| Crystal | Space group | Case | Functional | Remark | Result | observed |
|---|---|---|---|---|---|---|
| Sn7Si | Cm | - | r2SCAN-L | - | density of states within about 0.2 eV of the Fermi level 0.046 states/eV per atom | - |
| monoclinic Th2KRb3Se6 | C2/m | - | r2SCAN+rVV10 | - | energy above hull 30 meV/atom; cohesive energy 4.50 eV/atom; density 5.04 g/cm³; formation energy with spin-orbit coupling -1.804 eV/atom | - |
| monoclinic La4CTe2S | P2/m | - | r2SCAN+rVV10 | - | elastic constant (C44) 56.5 GPa; elastic constant (C55) 54.0 GPa; elastic constant (C66) 42.0 GPa; elastic constant (C15) -19.0 GPa; elastic constant (C25) 20.6 GPa; elastic constant (C35) -0.6 GPa | - |
| LaNiO3 | P4/mbm | - | r2SCAN+U | - | shear modulus 95.8 GPa; Young's modulus 244 GPa; Poisson ratio 0.27; density 7.20 g/cm³; hydrostatic bulk modulus 179 GPa; universal anisotropy index 0.02 | LaNiO3 (R-3c): bulk modulus 188 GPa (powder, room-temperature measurement); LaNiO3 (rhombohedral, R-3c): density 7.219 g/cm³ |
| orthorhombic Ti2ZrPb3O9(100) surface | Pmm2 | - | r²SCAN | - | surface energy 0.85 J/m2 | - |
| rhombohedral GaLuB2O6 | R-3 | - | PBEsol | - | elastic constant C13 112.7 GPa; elastic constant C33 214.4 GPa; elastic constant C44 76.98 GPa; Poisson's ratio (Hill average) 0.299; longitudinal speed of sound in a polycrystal 6.857 km/s; transverse speed of sound in a polycrystal 3.673 km/s | - |
| rhombohedral NiCoSi4 | R-3m | - | PBEsol | - | density 5.03 g/cm³; energy above competing phases -21 meV/atom; states at Fermi level 0.18 per eV per atom | - |
| hexagonal ZnMgO2 | P63mc | under 1.5 GPa pressure | rigid-ion Morse (force field) | - | volume 11.7 Å³/atom | - |
| AuF2 | Cmce | - | r2SCAN+D3(BJ) | - | density of states within about 0.2 eV of the Fermi level 0.450 states/eV per atom | - |
| Ba6Te5S | C2/m | - | r2SCAN+rVV10 | - | highest phonon frequency 175 cm-1; highest longitudinal phonon frequency at gamma 175 cm-1; mean phonon frequency 88 cm-1; Debye temperature of the mean phonon frequency 170 K; widest phonon gap 7 cm-1; zero point energy 16.4 meV/atom | - |
| orthorhombic AuV5 | Cmmm | - | r²SCAN | - | formation energy -0.06 eV/atom | - |
| monoclinic CuYb2Ge6 | C2/m | - | r²SCAN | - | elastic constant (C46) 0.2 GPa | - |
| Hf2MnAu | P4/mmm | - | HSE06 | - | bulk modulus 159 GPa | - |
| tetragonal Zr2CN | I41/amd | - | r²SCAN | - | formation energy -1.53 eV/atom | - |
| tetragonal GaIr4Y2Ge3 | P-4m2 | - | r²SCAN | - | unscreened plasma energy of free electrons 3.94 eV; least unscreened plasma energy over polarisations 2.88 eV; lowest plasmon 19.00 eV; plasmonic quality −ε1/ε2 at 633 nm 0.03; sunlight absorbed by an opaque piece 45 %; daylight through a 10 nm film 27 % | - |
| Rb4Y3NpS8 | R-3m | - | r2SCAN+rVV10 | - | electron effective mass 0.58 m_e | - |
| trigonal Nb3Sc6C8 | P-31m | - | r²SCAN | - | density 4.91 g/cm³; energy above competing phases 29 meV/atom; cohesive energy 6.83 eV/atom; states at Fermi level 0.19 per eV per atom | - |
| AgCd2AlSe4 | I-42m | - | r2SCAN+rVV10 | - | rms displacement along one axis at 0 K (Ag) 0.056 Å; rms displacement along one axis at 0 K (Cd) 0.048 Å; rms displacement along one axis at 0 K (Al) 0.053 Å; rms displacement along one axis at 0 K (Se) 0.046 Å | - |
| Fe2BiSbO8 | Immm | - | r²SCAN | not the ground state | density 6.811 g/cm³; mean distance to the nearest neighbour 2.005 Å; lattice constant a 6.316 Å; lattice constant b 6.543 Å; lattice constant c 6.731 Å; mean distance from Bi to its 6 nearest neighbours 2.099 Å | - |
| orthorhombic MoZnTeO6 | P21212 | - | r2SCAN+rVV10 | - | electron mass within layers 1.2 m_e; electron density of states mass 3.3 m_e; effective density of conduction states at 300 K 1.5e+20 per cm³; distance to the next conduction band 0.00 eV; hole mass 4.3 m_e; hole mass within layers 5.7 m_e | - |
| wurtzite AlN | - | (Ga(Al) + V(N)) complex | HSE06 | - | binding energy (positive if they attract) (Ga_Al(0) + v_N(+3) → Ga_Al–v_N(+3)) 0.40 eV; binding energy (positive if they attract) (Ga_Al(0) + v_N(+2) → Ga_Al–v_N(+2)) 0.39 eV; binding energy (positive if they attract) (Ga_Al(0) + v_N(+1) → Ga_Al–v_N(+1)) 0.48 eV; binding energy (positive if they attract) (Ga_Al(0) + v_N(0) → Ga_Al–v_N(0)) 0.66 eV; binding energy (positive if they attract) (Ga_Al(0) + v_N(-1) → Ga_Al–v_N(-1)) 0.94 eV; binding energy (positive if they attract) (Ga_Al(0) + v_N(-2) → Ga_Al–v_N(-2)) 1.11 eV | - |
| orthorhombic In5P4As | Imm2 | - | PBEsol+D3(BJ) | doubtful: the gap is so narrow that the bands may be inverted | hole mass (harmonic mean over directions) 0.066 m_e | - |
| tetragonal TlRbGeI4 | I4mm | - | r2SCAN+rVV10 | - | hole mass (in the ab plane) 0.071 m_e | - |
| orthorhombic Cu2BaP4 | Fddd | n-type conduction | HSE06+SOC | - | Seebeck coefficient at 300 K (doping 1e+18 per cm³) -1 μV/K; Seebeck coefficient at 300 K (doping 1e+19 per cm³) -2 μV/K; Seebeck coefficient at 300 K (doping 1e+20 per cm³) -18 μV/K; Seebeck coefficient at 300 K (doping 1e+21 per cm³) -28 μV/K | - |